Simulation summary

Within r2SCAN+rVV10, F-43m InAs(111)A on P63/mmc MoSe2(0001) is found to have a work of separation of 0.353 J/m², a shortest distance across of 3.32 Å and an interface dipole of -0.0825 eV.
Within r2SCAN, Np in P4/nmm is found to have a bulk modulus of 198 GPa. In experiments on Np (Pnma), the bulk modulus is 119 GPa (polycrystal, 298 K, From ultrasonic speeds).